We ran r2SCAN with HSE06 band edges on a calcium monovacancy in Ba3Ca2Si2N6 (C2/c, monoclinic) and found that its transition level ε(−1/−2) measured from the VBM is 0.93 eV and its transition level ε(−1/−2) measured down from the CBM is 1.70 eV.
When L12 LaPd3 (Pm-3m) is calculated with r2SCAN meta-GGA, the interband ε2 at 3 eV is 19 and the interband ε2 at 5 eV is 13.
When N on Te's site in tetradymite-type Sb2Te2Se (R-3m) (in the growth that favours it most) is calculated with r2SCAN+rVV10 with HSE06 band edges, the defect formation energy ΔHD,q (q = 0, EF = EV) is 2.72 eV and the defect formation energy ΔHD,q (q = -1, EF = EV) is 2.72 eV.
We ran r2SCAN meta-GGA on rock-salt TiC (evaluated at temperature T = 600 K) and found that its percentage ratio of third-order to harmonic forces under classical thermal sampling is 13, its percentage contribution of four-phonon processes to the scattering of heat-carrying phonons is 6 and its wave-like tunneling share of κL in percent is 0.00.
When Ti6NiSn2 (P-62m) is calculated with r2SCAN meta-GGA, the ρλ along the worst axis is 77.2 ×10⁻¹⁶ Ω m².
When BaAgTeSe3 (P2_1/m, monoclinic) is calculated with r2SCAN+rVV10, the EFG tensor eigenvalue Vzz for Te is -48.3 ×10²¹ V/m² and the η of the EFG at Te is 0.42.
We ran r2SCAN meta-GGA on Y3Ir2Si (Pnma) and found that its average volume per atom is 22.4 Å^3/atom.
In experiments on LiGaO2 (Pna21), the volume is 10.75 Å³/atom (diffraction). We ran r2SCAN meta-GGA on lithium gallium oxide (LiGaO2) (Pna2_1, orthorhombic) and found that its average volume per atom is 10.7 Å^3/atom.
We ran HSE06 hybrid DFT on bismuth manganese indium oxide (Bi2MnInO6) (P1, triclinic) and found that its maximum magnitude of the atomic-sphere moment μ(Mn) is 3.34 μ_B.
We ran r2SCAN meta-GGA on a random alloy of Ga0.875Cu0.125N (P63mc) and found that its average volume per atom is 11.4 Å^3/atom.
When La3As2P (P-3m1, trigonal) is calculated with r2SCAN meta-GGA, the ΔEf is -1.84 eV per atom.
When Sb8Se3S9 (P-1, triclinic) is calculated with r2SCAN + SOC (remark: The undoped crystal's own electrons and holes change the coefficient by 10 μV/K or more up to 10¹⁸ per cm³ at 900 K, and the second set's often at heavier doping and lower temperature too. Those values hang on the gap, and on giving electrons and holes the same relaxation time. r2SCAN usually makes a gap too narrow. In the DFT code and without spin-orbit coupling, HSE06 gives these bands a gap of 1.68 eV), the intrinsic conductivity per unit relaxation time (σ/τ) along the best-conducting principal axis at T = 600 K is 9.6e-05 ×10¹⁸ per Ω m s, the intrinsic conductivity per unit relaxation time (σ/τ) along the best-conducting principal axis at T = 900 K is 0.010 ×10¹⁸ per Ω m s, the second-largest eigenvalue of the σ/τ tensor at zero doping and 600 K is 2.8e-05 ×10¹⁸ per Ω m s, the second-largest eigenvalue of the σ/τ tensor at zero doping and 900 K is 0.0028 ×10¹⁸ per Ω m s, the σ3/τ (undoped, 600 K) is 7.5e-06 ×10¹⁸ per Ω m s and the σ3/τ (undoped, 900 K) is 0.00076 ×10¹⁸ per Ω m s.